CaMg2N2 (P-3m1, #164) (under uniaxial strain of -1.5% in the [0001] direction) was studied in DD-RSH-CAM, where its computed energy band gap equals 3.6 eV. Experiment gives unstrained CaMg2N2 (P-3m1) a band gap of 3.25 eV (powder, optical reflectance).
Within r2SCAN, Hf3ZrPt2 (P4mm) is found to have a density of states at the Fermi energy of 0.46 per eV per atom.
Within HSE06 + spin-orbit coupling, AlSiP3 (Pnma, #62) is found to have a thermoelectric power of the undoped crystal parallel to the a axis at 600 K of -147 μV K⁻¹, a thermoelectric power of the undoped crystal parallel to the a axis at 900 K of -111 μV K⁻¹, an intrinsic Seebeck coefficient along the b axis at 600 K of -787 μV K⁻¹, an intrinsic Seebeck coefficient along the b axis at 900 K of -588 μV K⁻¹, a Seebeck coefficient Sc of the undoped material at 600 K of 186 μV K⁻¹ and a Seebeck coefficient Sc of the undoped material at 900 K of 175 μV K⁻¹.
RbAu (Fm-3m, #225) was studied in r2SCAN, where its ρ_calc equals 5.57 g cm⁻³, its decomposition energy (negative if stable) equals 79 meV per atom and its cohesive energy equals 2.33 eV/atom. Measurements on RbAu (CsCl type, Pm-3m) find a density of 6.78 g/cm³.
Mg3Ni2Sn3 (Cmcm, #63) was studied in r2SCAN, where its D(EF) with spin-orbit interaction equals 0.41 per eV per atom.
Within r2SCAN, AgTiTe2 (P3m1) is found to have an average volume per atom of 27 Å³/atom.
MgAgScTe3 (Cm, #8) was studied in MS0, where its computed energy band gap equals 1.6 eV.
Within r2SCAN, HfTa2 (P63/mmc) is found to have a plasma frequency of 3.15 eV, a vF,rms of 2.12 ×10⁵ m/s, an interconnect figure of merit ρλ of 11.4 ×10⁻¹⁶ Ω m², a lowest Drude plasma frequency of 2.77 eV, a maximum plasma frequency of 3.33 eV and a resistivity × MFP along the best axis of 10.0 ×10⁻¹⁶ Ω m².
Electrons in CsYbBr3 (Pm-3m, #221) was studied in r2SCAN + spin-orbit coupling (remark: The undoped crystal's own electrons and holes change the coefficient by 10 μV/K or more up to 10¹⁹ per cm³ at 600 K and up to 10¹⁹ at 900 K, and the second set's often at heavier doping and lower temperature too. Those values hang on the gap, and on giving electrons and holes the same relaxation time. r2SCAN usually makes a gap too narrow. HSE06 gives these bands a gap of 2.36 eV), where its peak relaxation-time-normalized power factor at 300 K equals 9.7 ×10¹⁰ W/(m K² s), its peak relaxation-time-normalized power factor at 600 K equals 34 ×10¹⁰ W/(m K² s) and its peak relaxation-time-normalized power factor at 900 K equals 64 ×10¹⁰ W/(m K² s).
Within r2SCAN+U, mikasaite (Fe2(SO4)3) (temperature: 300 K) is found to have a CV/V of 2.05 MJ/(m³ K).
ScNiPt2 (I4/mmm, #139) was studied in r2SCAN, where its reflectivity at 450 nm equals 54 %, its reflectivity at 550 nm equals 56 %, its reflectivity at 633 nm equals 54 % and its reflectivity at 650 nm equals 54 %.
Sr2CaWN4 (Pmn21, #31) was studied in r2SCAN (remark: without LO-TO splitting), where its maximum zone-center phonon frequency (no LO-TO splitting) equals 888 cm^-1.
A neutral Zr vacancy (site 2 of 2) in Zr3WN6 (Cmc21) (40-atom cell) was studied in PBEsol, where its mean radial displacement of the defect's first coordination shell (positive outward) equals -0.051 Å and its greatest distance moved by any host atom equals 1.249 Å.
Ho2SiO4S (Pbcm) was studied in r2SCAN, where its average on-site IFC (Ho) equals 198 N/m, its average on-site IFC (Si) equals 750 N/m, its average on-site IFC (O) equals 290 N/m and its average on-site IFC (S) equals 115 N/m.
Li2SrGeS4 (I-42m, #121) was studied in r2SCAN, where its average frequency weighted by the Li partial VDOS equals 307 cm^-1, its average frequency weighted by the Sr partial VDOS equals 103 cm^-1, its average frequency weighted by the Ge partial VDOS equals 217 cm^-1 and its average frequency weighted by the S partial VDOS equals 232 cm^-1.
Within r2SCAN, SrCuAs (P63/mmc, #194) (temperature: 300 K) is found to have a lattice thermal conductivity (kL) of 5.4 W m⁻¹ K⁻¹, a lattice thermal conductivity κ_pure of isotopically pure material of 5.5 W m⁻¹ K⁻¹, a lattice thermal conductivity at a grain size of 100 nm of 3.9 W m⁻¹ K⁻¹, a lattice contribution to the thermal diffusivity of 3.0 mm²/s, a CV/V of 1.79 MJ/(m³ K) and a Cv-weighted anharmonic phonon linewidth as % of frequency of 1.4.
Mg2CaBN3 (P63/mmc) (-1.5% biaxial strain in the (0001) plane) was studied in HSE12 (remark: without LO-TO splitting), where its maximum zone-center phonon frequency (no LO-TO splitting) equals 1854 cm^-1.
Within r2SCAN, FeCoPd6 (P4/mmm, #123) (ε_biax = -2.25% in the (001) plane, all other strains zero) is found to have a density of states N(E) averaged over approximately EF ± 0.2 eV of 0.684 states/eV per atom, a spin polarization near EF of -49.93 %, a highest spin moment of any atom of 3.544 μB, an orbital moment of the most magnetic element of 0.050 μB, an E_strained − E_unstrained of 19.32 meV per atom and an average in-plane stress (tensile positive) of -10.19 GPa.
Within r2SCAN, MoSb2S(100) surface (C2/m, #12) (terminated by a half-occupied layer of Sb, with S, Sb, Mo, Mo, Sb, S, Sb, Sb, S and Sb beneath) is found to have an electron work function of 4.7 eV.
Bi2SiO5 (Cmc21) was studied in HSE06, where its magnetization M equals 0.0 μB per atom.
Within r2SCAN+rVV10, glassy (ZrO2)0.369(HfO2)0.302(Y2O3)0.117(TiO2)0.212 (remark: a learned potential made the glass) is found to have a high-frequency dielectric constant of 4.60 and a static dielectric constant of 22.1.
Within r2SCAN, Ca3Tl2Ge3(001) surface (Pnma, #62) (different surface termination) is found to have a surface energy σ of 0.7 J m⁻².
Within HSE06, monoclinic In2Ge2O7 (applied [001]–[010] shear of +3%) is found to have a computed Eg (direct) of 3.884 eV, a directional harmonic mean hole mass ⟨1/mh*⟩⁻¹ of 1.386 mₑ, an E_strained − E_unstrained of 2.586 meV per atom and a shear stress of 2.126 GPa. In the lab, unstrained In2Ge2O7 (C2/m) shows a band gap of 4.43 eV.
Within PBEsol, AuReN2 (P63/mmc, #194) is found to have a ρ_calc of 14.78 g cm⁻³, a decomposition energy (negative if stable) of -22 meV per atom and a DOS at the Fermi level of 0.18 per eV per atom.
Zr2InAl (P4/mmm, #123) was studied in HISS (remark: without LO-TO splitting), where its maximum zone-center phonon frequency (no LO-TO splitting) equals 309 cm^-1.
Within r2SCAN+D3(BJ)-ATM, the (010) surface of Rb4Hg2O (C2/m) (4.2 Å film) is found to have a computed energy band gap of 0.0 eV.
LiAg5Br8 (I-4, #82) was studied in r2SCAN+rVV10, where its average volume per atom equals 25 Å³/atom.
Within HSE06, brownmillerite Ca2FeAlO5 is found to have a computed smallest direct band-gap energy Eg,dir of 3.32 eV.
Within r2SCAN, Sc6AuAs2Se3 (C2/m, #12) is found to have a wavelength of the dip in R(λ) of 570 nm and a reflectivity at the dip of 28 %.
Within r2SCAN, GdOs2Al2B (P4/mmm, #123) is found to have an average volume per atom of 16 Å³/atom.
Within r2SCAN+U, CaLaFeMoO6 (Pc, #7) is found to have an energy above the hull (EAH) of 17 meV per atom and a ρ_calc of 5.82 g cm⁻³.
Within r2SCAN with HSE06 band edges, a tantalum antisite on the lithium site in LiTa3O8 (C2/c, #15) (remark: further charges may be stable) is found to have a zero-phonon energy for hole capture at a centre of charge +3 of 4.00 eV, a relaxation energy E_rel (hole capture, initial charge +3) of 0.63 eV, an average phonon energy ⟨ħω⟩ for hole trapping at a defect of charge +3 of 85 meV, a lower bound on the HR factor for hole capture at charge +3 of 7.3, a classical NMP hole-capture barrier (initial charge state +3) of 4.54 eV and a PL band maximum ħω_max for radiative capture of a VBM hole in charge state +3 of 3.37 eV.